Calculated properties

Q: What does DFT-r2SCAN give for tetragonal AcInGe in I4₁md?
A: The ΔE_f is -0.67 eV per atom.

Q: What does optB88-vdW give for trigonal Al₂InN₃ in P3̄m1?
A: The ΔE_f is -0.94 eV per atom.

Task: estimate the DFT-HSE06 result for Au2O3 in Fdd2.
Answer: ΔE_f 0.07 eV per atom
In the lab, it shows a formation enthalpy of -13 kJ/mol (powder, differential scanning calorimetry of thermal decomposition).

Task: estimate the PET-OMAD-S (machine-learned potential) result for hexagonal VW₃N₄ in P6̄m2.
Answer: ΔE_f -0.62 eV per atom

Task: estimate the DFT-r2SCAN result for rhombohedral Ca₃Ni₇Be₂ in R3̄m.
Answer: ΔE_f -0.20 eV per atom

Task: estimate the DFT-r2SCAN result for trigonal Rb₂Au₇ in P3̄m1.
Answer: ΔE_f -0.14 eV per atom

Q: What does PET-OMat-S (machine-learned potential) give for orthorhombic Sc₂InYN₄ in Cmmm?
A: The ΔE_f is -1.31 eV per atom.

Q: What does DFT-r2SCAN give for orthorhombic Ba₂NiSe in Cmcm?
A: The ΔE_f is -1.10 eV per atom.

Q: What does DFT-r2SCAN give for tetragonal TaNbSe₈I in I422 (remark: doubtful: it includes the strain energy of another functional's geometry)?
A: The ΔE_f is -0.63 eV per atom.

Q: What does r2SCAN+rVV10 give for rhombohedral SrGa₂As₂ in R3̄m?
A: The ΔE_f is -0.78 eV per atom.

Task: estimate the DFT-PBE result for trigonal CsHgCl₃ in P3₂21.
Answer: ΔE_f -1.25 eV per atom

Task: estimate the DFT-r2SCAN result for cubic Re₂Co₂₁B₆ in Fm3̄m.
Answer: ΔE_f -0.10 eV per atom

Q: What does r2SCAN+rVV10 give for triclinic LiHSO₄ in P1?
A: The ΔE_f is -1.64 eV per atom.
When LiHSO4 (P21/c) is measured, the formation enthalpy is -1143 kJ/mol.

Task: estimate the DFT-PBEsol result for orthorhombic CuSc in Cmcm.
Answer: ΔE_f -0.25 eV per atom

Q: What does DFT-r2SCAN give for orthorhombic Cu₂ZnSiTe₄ in Pmn2₁ (spin-unpolarized)?
A: The ΔE_f is -0.23 eV per atom.

Task: estimate the optB86b-vdW result for tetragonal TiTaWAl₅ in P4/mmm.
Answer: ΔE_f -0.22 eV per atom

Task: estimate the r2SCAN+rVV10 result for orthorhombic Rb₂CaS₂ in Ibam.
Answer: ΔE_f -1.65 eV per atom

Q: What does DFT-r2SCAN give for tetragonal Li₂NCl₂ in I4/mmm?
A: The ΔE_f is -1.65 eV per atom.

Q: What does DFT-PBE give for trigonal Mg₂Au₃Ga in P3̄m1?
A: The ΔE_f is -0.46 eV per atom.

Q: What does DFT-r2SCAN give for monoclinic MgV₂O₆ in C2?
A: The ΔE_f is -2.60 eV per atom.
In experiments on MgV2O6 (C2/m), the formation enthalpy is -2200 kJ/mol, or -2.534 eV/atom (298 K, Kubaschewski's thermochemical tables).

Q: What does DFT-PBE give for hexagonal W₂Ni₃Os₃ in P6̄m2?
A: The ΔE_f is -0.04 eV per atom.

Task: estimate the DFT-r2SCAN result for tetragonal MnRhSb in P4/nmm.
Answer: ΔE_f -0.41 eV per atom

Task: estimate the DFT-PBEsol result for orthorhombic YCu₂Be₂Al in Cmmm.
Answer: ΔE_f -0.28 eV per atom

Task: estimate the r2SCAN+U+rVV10 result for rhombohedral Mo₂O₃ in R3̄c.
Answer: ΔE_f -1.95 eV per atom